Computed values

LiNa7S4 [P-43m] / r2SCAN / calculated band gap: 3.21 eV
BaVO6P [C2] / TASK / calculated excess of the least direct gap over the band gap in TASK: 0.08 eV
rutile SnO2 [P42/mnm], +1.5% biaxial strain in the (001) plane / PBEsol / lowest optical phonon at the zone centre (negative if imaginary): 109.7 cm⁻¹ / mean lattice thermal conductivity at 300 K: 35.75 W/(m K) / lattice thermal conductivity across the c axis at 300 K: 28.23 W/(m K) / lattice thermal conductivity along the c axis at 300 K: 50.77 W/(m K) / mean lattice thermal conductivity at 300 K with a single isotope of each element: 37.70 W/(m K); vs measured: unstrained SnO2 (P42/mnm): thermal conductivity = 30.3 W/(m K) (ceramic, 311 K, 98% SnO2, bulk density 6.62 g/cm3); unstrained SnO2 (rutile, P42/mnm): thermal conductivity = 55 W/(m K) (in the basal plane); unstrained SnO2 (tetragonal, P42/mnm): thermal conductivity = 51.4 W/(m K) (single crystal, along c, 298 K, laser flash)
Ru2LaB2 [Fddd] / PBE / formation energy: -0.51 eV/atom
KNaTe [P4/nmm] / r²SCAN+D3(BJ) / bulk modulus: 20 GPa
Ti3Te [Pm-3n] / r²SCAN+rVV10 (remark: the magnetic order is undecided) / net magnetic moment: 0.34 μB/atom
MoWTe4 [Pmn21] / rev-vdW-DF2 / density of states within about 0.4 eV of the Fermi level: 0.318 states/eV per atom
Zn2Hg2S3Te [P3m1], shear strain of +6.75% between the [1-100] and [0001] directions / PET-OMAD-S (machine-learned potential) / energy relative to the unstrained cell: 5.991 meV/atom / shear stress: 1.186 GPa
rutile MgF2 [P42/mnm], at 3 GPa / PBEsol (remark: without LO-TO splitting) / highest zone-center phonon frequency: 529 cm-1; vs measured: MgF2 (P42/mnm) at ambient pressure: highest zone-centre phonon = 515 cm⁻¹ (polarized Raman scattering at room temperature)
AlSbI6 [R-3] / r²SCAN+rVV10 / volume: 36.4 Å³/atom; vs measured: AlSbI6 (C2/m): volume = 43.04 Å³/atom (diffraction)
RuSi37 [R3] / r2SCAN / bulk modulus: 98 GPa
InAuLi2 [F-43m] / PBEsol / volume: 16.6 Å³/atom; vs measured: volume = 16.90 Å³/atom (diffraction)
MnLiF3 [P1] / r2SCAN / largest atomic moment: 4.19 μB / magnetisation: 0.00 T / lead of parallel spins over the best other order: -16 meV per magnetic atom
BaF2 [P-62m] / HSE06 / calculated least direct gap: 8.40 eV / density: 5.42 g/cm³ / energy above competing phases: 47 meV/atom; vs measured: BaF2 (Fm-3m): density = 4.88 g/cm³ (single crystal); BaF2 (fluorite, Fm-3m): smallest direct gap = 11.0 eV (single crystal, Γ15-Γ1 interband transition, above exciton peak, reflection spectra)
B2 OsTi / PBEsol / formation energy: -0.70 eV/atom
Ru2ThP2 [P-3m1] / PBEsol / formation energy: -0.95 eV/atom